DFT-LDA run on ScSbSe₂Te (space group R3m), freestanding sheet, 1-layer finished: cleavage energy = 0.3 J/m2
HSE run on rubidium indium iodide (RbIn₄I₅) (space group P4/mmm) finished: computed band gap = 1.7 eV
r²SCAN run on sodium osmium oxide (NaOsO₃) (space group Fd3̄m) finished: density = 6.63 g/cm³, cohesive energy = 4.92 eV/atom
r²SCAN run on barium zinc fluoride (space group Cmc2₁) finished: density = 5.21 g/cm³, energy above competing phases = 2 meV/atom, cohesive energy = 4.58 eV/atom
r²SCAN run on lithium hydride (Li₃H₂) (space group P3̄m1) finished: computed band gap = 0.0 eV
r²SCAN run on calcium magnesium manganese nitride (CaMg₃Mn₂N₄) (space group P3m1) finished: net moment = 0.0 μB/atom
PET-OMAD-S (machine-learned potential) run on ZnPb₂STe₂ (space group P3̄m1) finished: volume = 27 Å³/atom
PBE+D3(BJ) run on Ga2SeS, sheet, two layers, turned 180°, Se over Ga finished: binding energy of the two layers = 0.284 J/m²
r²SCAN run on NiAs-type lanthanum monoiodide finished: density = 6.58 g/cm³, energy above competing phases = -7 meV/atom, cohesive energy = 3.85 eV/atom, states at Fermi level = 0.45 per eV per atom
r²SCAN+U run on aluminum molybdenum oxide (AlMoO₄) (space group P1̄) finished: largest atomic moment = 0.50 μB, magnetisation = 0.00 T, lead of parallel spins over the best other order = -6 meV per magnetic atom
LDA (VWN) run on rock-salt LiCl (space group Fm-3m) finished: computed band gap = 6.2 eV; vs experimental value: band gap = 9.4 eV (rock salt, mostly low-temperature values)
LAK run on zinc-blende ZnTe, (001)-plane biaxial strain: -2.4% finished: mean electron mass = 0.12 m_e; vs experimental value: unstrained ZnTe (F-43m): electron mass = 0.13 m_e
r²SCAN run on scandium thorium sulfide (Sc₂ThS₄) (space group P2/m) finished: energy of formation = -2.2 eV/atom
r²SCAN+rVV10 run on potassium antimonide (KSb) (space group P2₁/c) finished: share of the lattice thermal conductivity that is tunnelling between modes in r2SCAN with dispersion forces at 300 K = 15 %, mean width of the phonons, as a share of their frequency, in r2SCAN with dispersion forces at 300 K = 3.7 %, free path beyond which half of the heat is carried at 300 K by the Boltzmann equation in r2SCAN = 17.4 nm, mean lattice thermal conductivity with one isotope of each element at 300 K by the Boltzmann equation in r2SCAN = 0.76 W/(m K), share of the heat-carrying phonons' scattering that is by four-phonon collisions at 300 K by the Boltzmann equation in r2SCAN = 7 %, lattice thermal conductivity in its best direction at 300 K by the Boltzmann equation in r2SCAN = 0.99 W/(m K)
r²SCAN run on strontium molybdenum oxide (SrMo₂O₇) (space group C2) finished: volume = 21 Å³/atom
r²SCAN run on radium strontium uranium oxide (Ra₂SrUO₆) (space group P2₁/c) finished: density = 8.04 g/cm³, energy above competing phases = -50 meV/atom, cohesive energy = 6.01 eV/atom
r²SCAN run on intermetallic ScCr₂Be₆ (space group R3̄m) finished: net moment = 0.0 μB/atom
PET-OMAD-S (machine-learned potential) run on zircon-type lutetium orthoarsenate finished: elastic constant C44 = 46.07 GPa, Poisson's ratio (Hill average) = 0.297, longitudinal speed of sound in a polycrystal = 5.369 km/s, transverse speed of sound in a polycrystal = 2.882 km/s, elastic Debye temperature = 406.9 K
r²SCAN+D3(BJ) run on gallium monosulfide (space group R3̄m), freestanding sheet, 2-layer stack finished: cleavage energy = 0.3 J/m2
PET-OMAD-S (machine-learned potential) run on AlIn₂PAs₂ (space group I4̄m2) finished: shear modulus (Hill average) = 29.19 GPa, Young's modulus (Hill average) = 75.63 GPa, elastic constant C11 = 108.4 GPa, elastic constant C12 = 27.73 GPa, elastic constant C13 = 48.82 GPa, elastic constant C33 = 86.61 GPa
r²SCAN run on lithium lutetium cobalt carbide (LiLu₃Co₂C₃) (space group Cccm) finished: net moment = 0.0 μB/atom
CHGNet 0.3.0+D3(BJ) (machine-learned potential) run on tin(II) oxide (space group Pmn2₁), freestanding sheet, 1-layer finished: cleavage energy = 0.3 J/m2
r²SCAN+U run on manganese palladium oxide (MnPd₃O₄) (space group P4̄3n) finished: density = 7.81 g/cm³, energy above competing phases = 71 meV/atom, states at Fermi level = 0.18 per eV per atom
HSE run on zirconium(IV) silicate (space group Cmmm) finished: computed smallest direct gap = 3.091 eV